MgScSn4 (space group I4/mcm)
functional: DFT-r2SCAN
permittivity at 633 nm (ε1): -5.9
permittivity at 633 nm (ε2): 21

Ba2Fe7O18 (space group P-1)
functional: r2SCAN+U
net magnetic moment: 0.00 μB per atom

Al2O3-SiO2-SrO glass (molar ratio 46:33.6:20.4)
functional: a learned potential
density: 2.990 g/cm³
number density: 75.798 atoms/nm³
mean coordination of the cations: 4.622

Ag2AuCoIn2 (space group P3m1)
functional: DFT-PBEsol
formation energy: 0.08 eV per atom

BiCuS4Sn (space group Imma)
functional: DFT-r2SCAN
rms displacement at 298 K (Bi, a): 0.101 Å
rms displacement at 298 K (Bi, b): 0.121 Å
rms displacement at 298 K (Bi, c): 0.111 Å
rms displacement at 298 K (Cu, a): 0.166 Å
rms displacement at 298 K (Cu, b): 0.112 Å
rms displacement at 298 K (Cu, c): 0.131 Å

CaGe2Pt (010) surface (space group Cmcm), outermost layer a half layer of Ca, subsurface Ge
functional: DFT-r2SCAN
tensile surface stress averaged over directions: -0.2 N/m

Ba2PtSr (space group Pnna)
functional: DFT-r2SCAN
plasma frequency: 1.49 eV
rms Fermi velocity: 3.12 ×10⁵ m/s
resistivity times mean free path: 75.0 ×10⁻¹⁶ Ω m²
lowest plasma frequency: 1.32 eV
highest plasma frequency: 1.77 eV
resistivity times mean free path along best axis: 51.2 ×10⁻¹⁶ Ω m²

Ag2InLaO4 (space group P-3m1)
functional: DFT-PBEsol
mean electron effective mass: 0.37 electron masses

Ag3LiPd2Y6 (space group I4mm)
functional: DFT-HSE06
theoretical band gap: 0.00 eV

AgPSr (space group P-6m2)
functional: DFT-r2SCAN
reflectance (450 nm): 45 %
reflectance (550 nm): 41 %
reflectance (633 nm): 35 %
reflectance (650 nm): 34 %

AuCa2Ga4Pd3 (space group P-4m2)
functional: DFT-r2SCAN
reflectance (450 nm): 65 %
reflectance (550 nm): 74 %
reflectance (633 nm): 76 %
reflectance (650 nm): 76 %

Cu5Ge (space group R32)
functional: DFT-r2SCAN
permittivity at 633 nm (ε1): -15
permittivity at 633 nm (ε2): 13

BrH2La (space group R-3m), under 3 GPa pressure
functional: HSE06+D3
change in volume: -8.129 %

Cu3Au-type Pt3V, uniaxial strain ε = +3% along [001]
functional: MEAM (force field)
energy relative to the unstrained cell: 6.410 meV/atom
uniaxial stress, positive in tension: 5.104 GPa

δ-Er2S3 (space group P21/m)
functional: r2SCAN0
volume: 23.0 Å³ per atom
experiment: volume 22.95 Å³/atom (diffraction)

ScHfFeRh (space group P4mm)
functional: DFT-r2SCAN
plasma frequency: 3.25 eV
rms Fermi velocity: 4.85 ×10⁵ m/s
resistivity times mean free path: 23.9 ×10⁻¹⁶ Ω m²
lowest plasma frequency: 2.96 eV
highest plasma frequency: 3.78 eV
resistivity times mean free path along best axis: 18.7 ×10⁻¹⁶ Ω m²

MnAuZn (space group P-62m)
functional: DFT-r2SCAN
permittivity at 633 nm (ε1): -14
permittivity at 633 nm (ε2): 18

La4O4Se3 (space group Amm2), T = 600 K
functional: DFT-r2SCAN
cubic forces at classical thermal displacements percent of harmonic: 23
four phonon percent of heat carrying phonons scattering: 11
tunnelling percent of conductivity: 13

full-Heusler Fe2GaNb
functional: DFT-r2SCAN
largest spin moment within a sphere: 2.21 μB

C6H4IN3 (space group Cmce)
functional: r2SCAN+rVV10
nearest neighbours (H–N): 1.02 Å
nearest neighbours (C–H): 1.09 Å
nearest neighbours (C–C): 1.22 Å
nearest neighbours (C–N): 1.32 Å
nearest neighbours (C–I): 1.98 Å

double perovskite Cs2NaFeCl6 (space group Fm-3m)
functional: BEEF-vdW
spin moment of Fe: 3.90 μB
experiment: ordered moment 3.4 μB (for Fe, 1.5 K, neutron powder diffraction)

BiCa2F (space group P21/c), O-for-Bi substitution (O_Bi)
functional: r2SCAN+rVV10 with HSE06 band edges
unpaired electrons (charge +1): 0.00
unpaired electrons (charge 0): 1
unpaired electrons (charge -1): 0.00

BCaO4Sc (space group Pnma)
functional: DFT-r2SCAN
gap slope with pressure: 36.4 meV/GPa
theoretical gap slope with log volume: -4.37 eV
theoretical least direct gap slope with log volume: -4.37 eV
hydrostatic bulk modulus: 120 GPa

NbCr2–Ge (001) interface
functional: r2SCAN with HSE06 band edges
remark: this method failed its lab check
electron barrier: 0.44 eV
hole barrier: 0.22 eV

AgF2Ni (space group R-3m)
functional: r2SCAN+U+rVV10
permittivity at 633 nm (ε1): -1.4
permittivity at 633 nm (ε2): 0.49

C4H4FN3O (space group P21/c)
functional: DFT (LDA)
theoretical band gap: 2.96 eV

Ag6AlZn (space group P-6m2)
functional: DFT-r2SCAN
bulk modulus: 107 GPa

SSe5 (space group C2)
functional: HSEsol
formation energy: 0.02 eV per atom

Ti2VO3(PO4) (space group P1)
functional: DFT-HSE06
theoretical least direct gap: 2.06 eV

Hf2SiZn (100) surface (space group P21/m), thickness t = 9.9 Å
functional: DFT-r2SCAN
surface energy: 2.14 J/m²

Br5Ga3 (space group P4/mmm)
functional: r2SCAN+rVV10
theoretical band gap: 0.00 eV

AlAsTe (space group Pca21)
functional: DFT-r2SCAN
vibrational free energy (50 K): 32 meV/atom
vibrational free energy (100 K): 28 meV/atom
vibrational free energy (200 K): 9 meV/atom
vibrational free energy (298 K): -20 meV/atom
vibrational free energy (600 K): -153 meV/atom
vibrational free energy (1000 K): -388 meV/atom